DFT results

cubic intermetallic ScMgCo4 in F-43m by DFT-r2SCAN -> E above hull 0.0 meV/atom, cohesive energy 4.27 eV/atom, total density of states (TDOS) at E_F 1.03 per eV per atom, bare electronic specific heat coefficient γ 14.52 mJ/(mol K²), crystallographic density D_x 6.27 g/cm^3
hexagonal intermetallic Zr5TiZn3 in P6_3/mcm by DFT-r2SCAN -> E above hull 41 meV/atom, cohesive energy 4.35 eV/atom, total density of states (TDOS) at E_F 0.57 per eV per atom, bare electronic specific heat coefficient γ 12.15 mJ/(mol K²), crystallographic density D_x 6.60 g/cm^3
tetragonal intermetallic FeNi in P4/nmm by DFT-r2SCAN -> E above hull 71 meV/atom, cohesive energy 4.69 eV/atom, total density of states (TDOS) at E_F 0.83 per eV per atom, bare electronic specific heat coefficient γ 3.92 mJ/(mol K²), crystallographic density D_x 8.51 g/cm^3 [experimental value: FeNi (tetrataenite, P4/mmm): density 8.28 g/cm³]
LuAg4 in I4/m by DFT-r2SCAN -> E above hull 0.0 meV/atom, cohesive energy 3.36 eV/atom, total density of states (TDOS) at E_F 0.32 per eV per atom, bare electronic specific heat coefficient γ 3.75 mJ/(mol K²), crystallographic density D_x 10.82 g/cm^3
tetragonal intermetallic SrIrAl6 in P4/mmm by DFT-r2SCAN -> E above hull 42 meV/atom, cohesive energy 4.28 eV/atom, total density of states (TDOS) at E_F 0.32 per eV per atom, bare electronic specific heat coefficient γ 6.08 mJ/(mol K²), crystallographic density D_x 4.62 g/cm^3, formation energy with SOC -0.470 eV/atom
Ti4VN4 in I4/m by DFT-r2SCAN -> E above hull 25 meV/atom, cohesive energy 6.45 eV/atom, total density of states (TDOS) at E_F 0.35 per eV per atom, bare electronic specific heat coefficient γ 7.47 mJ/(mol K²), crystallographic density D_x 5.35 g/cm^3
orthorhombic Mn2AsP in Pmma by DFT-r2SCAN -> E above hull 38 meV/atom, cohesive energy 3.64 eV/atom, total density of states (TDOS) at E_F 0.42 per eV per atom, bare electronic specific heat coefficient γ 4.00 mJ/(mol K²), crystallographic density D_x 5.56 g/cm^3
tetragonal intermetallic Mg3Zn2Sn in P4/mmm by DFT-r2SCAN -> E above hull 153 meV/atom, cohesive energy 1.95 eV/atom, total density of states (TDOS) at E_F 0.35 per eV per atom, bare electronic specific heat coefficient γ 4.98 mJ/(mol K²), crystallographic density D_x 4.59 g/cm^3, formation energy with SOC -0.059 eV/atom
La2IrSn2 in C2/m by DFT-r2SCAN -> E above hull 50 meV/atom, cohesive energy 5.15 eV/atom, total density of states (TDOS) at E_F 0.45 per eV per atom, bare electronic specific heat coefficient γ 5.25 mJ/(mol K²), crystallographic density D_x 8.27 g/cm^3, formation energy with SOC -0.843 eV/atom
tetragonal cesium technetium phosphide CsTcP in P4/nmm by r2SCAN+rVV10 -> E above hull 14 meV/atom, cohesive energy 4.13 eV/atom, total density of states (TDOS) at E_F 0.81 per eV per atom, bare electronic specific heat coefficient γ 5.76 mJ/(mol K²), crystallographic density D_x 4.32 g/cm^3
tetragonal intermetallic Ti2TaIr in P4_2/mmc by DFT-r2SCAN -> E above hull 0.0 meV/atom, cohesive energy 6.71 eV/atom, total density of states (TDOS) at E_F 0.68 per eV per atom, bare electronic specific heat coefficient γ 6.44 mJ/(mol K²), crystallographic density D_x 12.09 g/cm^3, formation energy with SOC -0.614 eV/atom
tetragonal intermetallic ScTiCoRh in P4mm by DFT-r2SCAN -> E above hull 76 meV/atom, cohesive energy 5.39 eV/atom, total density of states (TDOS) at E_F 0.43 per eV per atom, bare electronic specific heat coefficient γ 4.08 mJ/(mol K²), crystallographic density D_x 7.01 g/cm^3
orthorhombic intermetallic Sr5LaZn6 in Cmmm by DFT-r2SCAN -> E above hull 39 meV/atom, cohesive energy 2.01 eV/atom, total density of states (TDOS) at E_F 0.64 per eV per atom, bare electronic specific heat coefficient γ 18.0 mJ/(mol K²), crystallographic density D_x 4.67 g/cm^3
Ti3NbB4 in Pm by DFT-r2SCAN -> E above hull 1 meV/atom, cohesive energy 6.54 eV/atom, total density of states (TDOS) at E_F 0.42 per eV per atom, bare electronic specific heat coefficient γ 8.00 mJ/(mol K²), crystallographic density D_x 5.37 g/cm^3
tetragonal intermetallic Sc6RuRh in I4/mmm by DFT-r2SCAN -> E above hull 55 meV/atom, cohesive energy 4.91 eV/atom, total density of states (TDOS) at E_F 0.57 per eV per atom, bare electronic specific heat coefficient γ 10.72 mJ/(mol K²), crystallographic density D_x 4.70 g/cm^3
tetragonal intermetallic MgAu2Zn4 in P4_2/mnm by DFT-r2SCAN -> E above hull 24 meV/atom, cohesive energy 2.32 eV/atom, total density of states (TDOS) at E_F 0.22 per eV per atom, bare electronic specific heat coefficient γ 3.71 mJ/(mol K²), crystallographic density D_x 9.68 g/cm^3, formation energy with SOC -0.272 eV/atom
UGa2 in P6/mmm by DFT-r2SCAN -> E above hull 0.0 meV/atom, cohesive energy 4.10 eV/atom, total density of states (TDOS) at E_F 0.64 per eV per atom, bare electronic specific heat coefficient γ 4.50 mJ/(mol K²), crystallographic density D_x 9.82 g/cm^3, formation energy with SOC -0.383 eV/atom [experimental value: Sommerfeld coefficient 11.01 mJ/(mol K²), density 10.3 g/cm³ (AlB2 type, 298 K, X-ray density, X-ray diffraction), formation enthalpy -121 kJ/mol (at 298 K, by liquid gallium solution calorimetry)]
tetragonal barium gold tin antimonide BaAu4SnSb2 in P4/mmm by r2SCAN+rVV10 -> E above hull 69 meV/atom, cohesive energy 3.70 eV/atom, total density of states (TDOS) at E_F 0.32 per eV per atom, bare electronic specific heat coefficient γ 5.92 mJ/(mol K²), crystallographic density D_x 10.7 g/cm^3, formation energy with SOC -0.375 eV/atom
cubic intermetallic Y12Co6Sn in Im-3 by DFT-r2SCAN -> E above hull 13 meV/atom, cohesive energy 4.46 eV/atom, total density of states (TDOS) at E_F 0.53 per eV per atom, bare electronic specific heat coefficient γ 23.9 mJ/(mol K²), crystallographic density D_x 5.55 g/cm^3, formation energy with SOC -0.192 eV/atom
RhPtGa in Pnma by DFT-r2SCAN -> E above hull 0.0 meV/atom, cohesive energy 5.20 eV/atom, total density of states (TDOS) at E_F 0.51 per eV per atom, bare electronic specific heat coefficient γ 3.60 mJ/(mol K²), crystallographic density D_x 14.24 g/cm^3, formation energy with SOC -0.531 eV/atom
Y3Rh2Ga3 in Cmcm by DFT-r2SCAN -> E above hull 25 meV/atom, cohesive energy 4.84 eV/atom, total density of states (TDOS) at E_F 0.56 per eV per atom, bare electronic specific heat coefficient γ 10.56 mJ/(mol K²), crystallographic density D_x 6.94 g/cm^3
orthorhombic plutonium osmium boride PuOsB2 in Pnma by DFT-r2SCAN -> E above hull 0.0 meV/atom, cohesive energy 6.45 eV/atom, total density of states (TDOS) at E_F 0.43 per eV per atom, bare electronic specific heat coefficient γ 4.04 mJ/(mol K²), crystallographic density D_x 15.11 g/cm^3, formation energy with SOC -0.547 eV/atom
tetragonal magnesium silver antimonide MgAg6Sb in P4/mmm by DFT-r2SCAN -> E above hull 85 meV/atom, cohesive energy 2.71 eV/atom, total density of states (TDOS) at E_F 0.32 per eV per atom, bare electronic specific heat coefficient γ 6.00 mJ/(mol K²), crystallographic density D_x 8.93 g/cm^3, formation energy with SOC -0.022 eV/atom
B2 HoMg by DFT-r2SCAN -> E above hull 0.0 meV/atom, total density of states (TDOS) at E_F 1.21 per eV per atom, bare electronic specific heat coefficient γ 5.70 mJ/(mol K²), crystallographic density D_x 5.84 g/cm^3
tetragonal intermetallic HfCu in P4/nmm by DFT-r2SCAN -> E above hull 24 meV/atom, cohesive energy 5.28 eV/atom, total density of states (TDOS) at E_F 0.54 per eV per atom, bare electronic specific heat coefficient γ 2.56 mJ/(mol K²), crystallographic density D_x 12.05 g/cm^3, formation energy with SOC -0.156 eV/atom
NpFe4Al8 in I4/mmm by DFT-r2SCAN -> E above hull 0.0 meV/atom, cohesive energy 4.31 eV/atom, total density of states (TDOS) at E_F 0.45 per eV per atom, bare electronic specific heat coefficient γ 13.9 mJ/(mol K²), crystallographic density D_x 5.88 g/cm^3, formation energy with SOC -0.330 eV/atom [experimental value: Sommerfeld coefficient 183 mJ/(mol K²) (from the specific heat, on a polycrystal)]
hexagonal barium chromium nitride Ba3CrN3 in P6_3/m by DFT-r2SCAN -> E above hull 0.0 meV/atom, cohesive energy 4.36 eV/atom, total density of states (TDOS) at E_F 0.12 per eV per atom, bare electronic specific heat coefficient γ 1.89 mJ/(mol K²), crystallographic density D_x 5.12 g/cm^3
PdPt3Al4 in R3 by DFT-r2SCAN -> E above hull 0.0 meV/atom, cohesive energy 5.51 eV/atom, total density of states (TDOS) at E_F 0.17 per eV per atom, bare electronic specific heat coefficient γ 3.28 mJ/(mol K²), crystallographic density D_x 11.47 g/cm^3, formation energy with SOC -1.053 eV/atom
Ti3Mo in Immm by DFT-r2SCAN -> E above hull 18 meV/atom, cohesive energy 4.97 eV/atom, total density of states (TDOS) at E_F 1.21 per eV per atom, bare electronic specific heat coefficient γ 11.40 mJ/(mol K²), crystallographic density D_x 5.98 g/cm^3 [experimental value: Ti0.75Mo0.25 (alloy, β (bcc), Im-3m): Sommerfeld coefficient 7 mJ/(mol K²)]
monoclinic Sc6GeP2Te3 in C2/m by DFT-r2SCAN -> E above hull 30 meV/atom, cohesive energy 4.92 eV/atom, total density of states (TDOS) at E_F 0.39 per eV per atom, bare electronic specific heat coefficient γ 11.0 mJ/(mol K²), crystallographic density D_x 4.87 g/cm^3, formation energy with SOC -1.444 eV/atom
tetragonal scandium silver silicide ScAg2Si2 in I4/mmm by DFT-r2SCAN -> E above hull 100 meV/atom, cohesive energy 4.07 eV/atom, total density of states (TDOS) at E_F 0.24 per eV per atom, bare electronic specific heat coefficient γ 2.80 mJ/(mol K²), crystallographic density D_x 6.04 g/cm^3
V2Co3Ni in Cmmm by DFT-r2SCAN -> E above hull 89 meV/atom, cohesive energy 4.74 eV/atom, total density of states (TDOS) at E_F 0.79 per eV per atom, bare electronic specific heat coefficient γ 11.16 mJ/(mol K²), crystallographic density D_x 8.40 g/cm^3